First-principles data

- Ba-Pt-Cu compound Ba2PtCu in Amm2, No. 38: DFT-HSE06 isotropic aggregate VP 2.496 km/s, vt (polycrystal) 1.417 km/s, Debye temperature ΘD from the average sound velocity 148.3 K
- half-Heusler MgPtSn: PET-OMAD-S (machine-learned potential) isotropic aggregate VP 3.841 km/s, vt (polycrystal) 1.803 km/s, Debye temperature ΘD from the average sound velocity 220.3 K
- copper thiophosphate in P-43m, No. 215: DFT-r2SCAN isotropic aggregate VP 5.596 km/s, vt (polycrystal) 2.811 km/s, Debye temperature ΘD from the average sound velocity 364.1 K
- In4BiSb3S12 in Pm, No. 6: DFT-PBEsol isotropic aggregate VP 3.438 km/s, vt (polycrystal) 1.860 km/s, Debye temperature ΘD from the average sound velocity 216.4 K
- barium arsenide Ba2As in Fm-3m, No. 225: PET-OMAD-S (machine-learned potential) isotropic aggregate VP 3.519 km/s, vt (polycrystal) 2.135 km/s, Debye temperature ΘD from the average sound velocity 207.8 K
- magnesia: DFT-PBEsol isotropic aggregate VP 9.537 km/s, vt (polycrystal) 5.921 km/s, Debye temperature ΘD from the average sound velocity 922.2 K [measured: longitudinal speed of sound 9.709 km/s (rock salt, 293 K, Hill average of single-crystal constants, resonance), transverse speed of sound 5.968 km/s (polycrystal, 99.95% dense, 295 K, ultrasonic interferometry), Debye temperature 946 K (calorimetric, low-temperature limit)]
- MoRu12 in Im-3: PET-OMat-S (machine-learned potential) isotropic aggregate VP 5.619 km/s, vt (polycrystal) 2.502 km/s, Debye temperature ΘD from the average sound velocity 345.1 K
- distrontium germanide in Fm-3m, No. 225: PET-OMAD-S (machine-learned potential) isotropic aggregate VP 3.251 km/s, vt (polycrystal) 1.794 km/s, Debye temperature ΘD from the average sound velocity 180.2 K
- Sc4FeCoSi2Ge2 in Cm: DFT-PBEsol isotropic aggregate VP 6.670 km/s, vt (polycrystal) 3.909 km/s, Debye temperature ΘD from the average sound velocity 511.4 K
- Zr-In-Bi compound Zr6InBi in Pm-3, No. 200: PET-MAD-S 1.6 (machine-learned potential) isotropic aggregate VP 4.468 km/s, vt (polycrystal) 2.490 km/s, Debye temperature ΘD from the average sound velocity 290.6 K
- Ba2TiPtO6 in Fm-3m: PET-OMAD-S (machine-learned potential) isotropic aggregate VP 6.072 km/s, vt (polycrystal) 3.369 km/s, Debye temperature ΘD from the average sound velocity 479.1 K
- copper iron silicide CuFe2Si in Fm-3m, No. 225: MACE-MPA-0 (machine-learned potential) isotropic aggregate VP 5.687 km/s, vt (polycrystal) 2.419 km/s, Debye temperature ΘD from the average sound velocity 364.8 K
- MgHg2BeZn2S6 in Cm, No. 8: DFT-PBEsol isotropic aggregate VP 4.497 km/s, vt (polycrystal) 2.243 km/s, Debye temperature ΘD from the average sound velocity 273.4 K
- TiNb3CN3 in Pm-3m, No. 221: DFT-PBEsol isotropic aggregate VP 8.577 km/s, vt (polycrystal) 4.837 km/s, Debye temperature ΘD from the average sound velocity 734.3 K
- Pt-Al compound Pt7Al in Fm-3m, No. 225: DFT-PBEsol isotropic aggregate VP 4.386 km/s, vt (polycrystal) 2.004 km/s, Debye temperature ΘD from the average sound velocity 273.7 K
- AlIn3P2AsSb in P1, No. 1: PET-OMat-S (machine-learned potential) isotropic aggregate VP 4.425 km/s, vt (polycrystal) 2.488 km/s, Debye temperature ΘD from the average sound velocity 272.1 K
- zinc hexafluorostannate in Fm-3m, No. 225: PET-MAD-S 1.6 (machine-learned potential) isotropic aggregate VP 5.824 km/s, vt (polycrystal) 2.905 km/s, Debye temperature ΘD from the average sound velocity 387.1 K
- Fe-Pd compound Fe7Pd in Im-3m, No. 229: SevenNet-0 (machine-learned potential) isotropic aggregate VP 5.544 km/s, vt (polycrystal) 2.612 km/s, Debye temperature ΘD from the average sound velocity 381.5 K
- NiBr2 in Pa-3: PET-OMat-S (machine-learned potential) (remark: not the ground state) isotropic aggregate VP 3.821 km/s, vt (polycrystal) 2.017 km/s, Debye temperature ΘD from the average sound velocity 242.6 K
- Pt-In compound Pt7In in Fm-3m, No. 225: MACE-MPA-0 (machine-learned potential) isotropic aggregate VP 3.920 km/s, vt (polycrystal) 1.669 km/s, Debye temperature ΘD from the average sound velocity 222.5 K